Calculations on AlGeInLiSb in R3m with r²SCAN+rVV10 yield a bulk modulus of 53 GPa. Calculations on cubic CrN with DFT (r2SCAN) yield a bulk modulus of 267 GPa. As measured, it has a bulk modulus of 257 GPa (powder, 300 K, synchrotron X-ray diffraction in a large-volume press). With r²SCAN+rVV10, we obtain for SnTe in Cmcm a bulk modulus of 30 GPa. In the lab, SnTe (Fm-3m) shows a bulk modulus of 37.8 GPa (isotropic average of measured elastic constants). With r²SCAN+U, we obtain for Ca2O6RhV in P21/c a bulk modulus of 196 GPa. With SevenNet-0 (machine-learned potential), we obtain for Hf3IrRu2 in P4/mmm a bulk modulus of 200 GPa. Calculations on V6WGe in Pm-3 with DFT (r2SCAN) yield a bulk modulus of 204 GPa. With DFT (r2SCAN), we obtain for CdCu4Sc in F-43m a bulk modulus of 125 GPa. Calculations on Pt4Sc3Zn in P4/mmm with DFT (r2SCAN) yield a bulk modulus of 159 GPa. With DFT (r2SCAN), we obtain for Al2Au2Sm in P4/nmm a bulk modulus of 111 GPa. Calculations on B2Ba2MnO6 in C2/m with r²SCAN+U yield a bulk modulus of 89 GPa. With DFT (r2SCAN), we obtain for GeNSc3 in Cmcm a bulk modulus of 115 GPa. With PET-OMat-S (machine-learned potential), we obtain for GaLiS2 in Amm2 a bulk modulus of 39 GPa. With SevenNet-l3i5 (machine-learned potential), we obtain for AlCa3N3 in Cmcm a bulk modulus of 78 GPa. With SevenNet-0 (machine-learned potential), we obtain for IrPtW2 in Pmm2 (1/1 SL) a bulk modulus of 342 GPa. Calculations on MgHPO3·6H2O in R3 with r²SCAN+rVV10 yield a bulk modulus of 40 GPa. With DFT (r2SCAN), we obtain for C4TiZr4 in I4/m a bulk modulus of 186 GPa.